DFT results

Crystal & Symmetry & Case & Method & Remark & Result & lab value \\
\hline
ZrSnS2Te2 & P3m1 & -0.75% uniaxial strain along [11-20] & r2SCAN+D3(BJ) & - & volume 27 Å³ per atom & - \\
TaNbV4 & F-43m & - & DFT-r2SCAN & - & nearest neighbours (V–V) 2.51 Å; nearest neighbours (Nb–V) 2.95 Å; nearest neighbours (Ta–V) 2.95 Å & - \\
cubic Laves phase TaCr2 & - & - & DFT-r2SCAN & - & field gradient Vzz (Ta) 0.00 ×10²¹ V/m²; field gradient Vzz (Cr) -1.68 ×10²¹ V/m²; field gradient's asymmetry (Cr) 0.00; quadrupole coupling size (Cr) 6.10 MHz; highest NQR line (Cr) 3.05 MHz & - \\
CaY2In9 & P4/mmm & - & DFT-r2SCAN & - & elastic constant (C11) 85.8 GPa; elastic constant (C12) 38.2 GPa; elastic constant (C13) 37.4 GPa; elastic constant (C33) 84.9 GPa; elastic constant (C44) 29.0 GPa; elastic constant (C66) 29.9 GPa & - \\
amorphous Sn74Zn26 oxide & - & - & r2SCAN+rVV10 & a learned potential made the glass; this method failed its lab check; its conductivities tend to be low & Allen-Feldman thermal conductivity (600 K) 0.942 W/(m K) & - \\
chalcopyrite zinc silicon nitride & - & +2% biaxial strain in the (110) plane & PET-OMat-S (machine-learned potential) & - & energy relative to the unstrained cell 10.20 meV/atom; mean in-plane stress, positive in tension 7.574 GPa & - \\
holmium orthotantalate (HoTaO4) & P2/c & - & DFT-r2SCAN & - & electronic permittivity 4.33; ionic permittivity 11.5; refractive index 2.08; birefringence 0.087; reflectance below the gap 0.123; electronic polarisability 9.10 Å³ per formula unit & - \\
MgCdTe2 & Cm & electrons & r2SCAN + SOC & - & Seebeck coefficient at 900 K (doping 1e+18 per cm³) -410 μV/K; Seebeck coefficient at 900 K (doping 1e+19 per cm³) -221 μV/K; Seebeck coefficient at 900 K (doping 1e+20 per cm³) -90 μV/K & - \\
CdPbAs2 & Amm2 & - & LAK & - & theoretical band gap 0.0 eV & - \\
zirconium monoarsenide (ZrAs) & P2_13 & - & DFT-r2SCAN & - & volume 19 Å³ per atom & ZrAs (P63/mmc): volume 20.16 Å³/atom (diffraction) \\
CeH2Cl & P-3m1 & - & r2SCAN+rVV10 & - & electron density of states mass 8.9 m_e; effective density of conduction states at 300 K 6.6e+20 per cm³; distance to the next conduction band of its spin 0.11 eV; distance to the conduction bottom of the other spin 0.52 eV; hole mass 16 m_e; hole density of states mass 11 m_e & - \\
K2SeI4 & I4/mmm & - & optB88-vdW & - & volume 42 Å³ per atom & - \\
Ba3Nb2MoO9 & P-3m1 & - & r2SCAN+U & - & rms displacement at 298 K (Ba, c) 0.077 Å; rms displacement at 298 K (Ba, perpendicular to c) 0.077 Å; rms displacement at 298 K (Nb, c) 0.052 Å; rms displacement at 298 K (Nb, perpendicular to c) 0.053 Å; rms displacement at 298 K (Mo, c) 0.051 Å; rms displacement at 298 K (Mo, perpendicular to c) 0.051 Å & - \\
Ho2Si4CN6 & P2_1/c & samarium-on-holmium substitution, site 4e at 0.17 0.07 0.91, in the growth that favours it most & r2SCAN with HSE06 band edges & Its formation energy is below zero at every Fermi level, so either the crystal takes up this defect in bulk, or a competing phase that would limit it isn't listed & formation energy with Fermi level at valence band top (charge +1) -0.41 eV; formation energy with Fermi level at valence band top (charge 0) -0.19 eV & - \\
half-Heusler VCoSb & - & - & DFT-r2SCAN & - & density 7.84 g/cm³; energy above competing phases 53 meV/atom; cohesive energy 4.16 eV/atom; states at Fermi level 0.96 per eV per atom & - \\
I4_1md niobium arsenide (103) grown on Pnma neodymium orthoborate (100), coincidence cell 2 & - & - & r2SCAN+rVV10 & this method failed a lab check: work of separation & work of separation 1.21 J/m² & - \\